Pb₄MgSe₅ [R3̄m]
functional: HSE06 hybrid DFT
calculated band gap: 0.65 eV

Ca₂Pd₃ZnGa₄ [P4̄m2]
functional: r2SCAN meta-GGA
calculated band gap: 0.00 eV

Sn₂HfTe₆ [C2/m]
functional: LDA (VWN)
calculated band gap: 0.00 eV

Sr₃Ir₂O₇ [P2/c]
functional: HSE06 hybrid DFT
calculated band gap: 1.31 eV
measured: Sr3Ir2O7 (tetragonal Ruddlesden-Popper n=2, Ccce): band gap 0.13 eV (quoted earlier experiment)

TlCoPaSe₃ [Cmcm]
functional: HSE06 hybrid DFT
calculated band gap: 1.25 eV

BiTiRuO6 [P312]
functional: HSE06 hybrid DFT
calculated band gap: 1.35 eV

Al₃InPAsSb₂ [Amm2]
functional: HSE06 hybrid DFT
calculated band gap: 1.14 eV

HgP₂ [P3̄m1]
functional: HSE06 hybrid DFT
calculated band gap: 0.17 eV

Eu2Co(SO4)2(TeO3)2 [P-1]
functional: HSE06 hybrid DFT
calculated band gap: 1.21 eV

defect chalcopyrite HgGa₂Se₄
functional: HSE06 hybrid DFT
calculated band gap: 1.90 eV
measured: band gap 1.8 eV (powder, 295 K, diffuse reflectance)

Ta₃W₂Os [P3̄m1]
functional: r2SCAN meta-GGA
calculated band gap: 0.00 eV

NaInAs₂O₇ [C2]
functional: r2SCAN meta-GGA
calculated band gap: 3.36 eV

HfZr₂TiO₈ [P4̄2m], +0.5% biaxial strain in the (100) plane
functional: GW (G0W0 from r²SCAN)
calculated band gap: 5.36 eV

Rh₂O₃(II), no spin
functional: r²SCAN+rVV10
calculated band gap: 1.00 eV
measured: Rh2O3 (I, R-3c): band gap 1.4 eV

Nb₅Ru₆Pd(001) slab [Immm], 6.4 Å film
functional: r2SCAN meta-GGA
calculated band gap: 0.00 eV

EuMgZnN2 [P3m1]
functional: HSE06 hybrid DFT
calculated band gap: 0.52 eV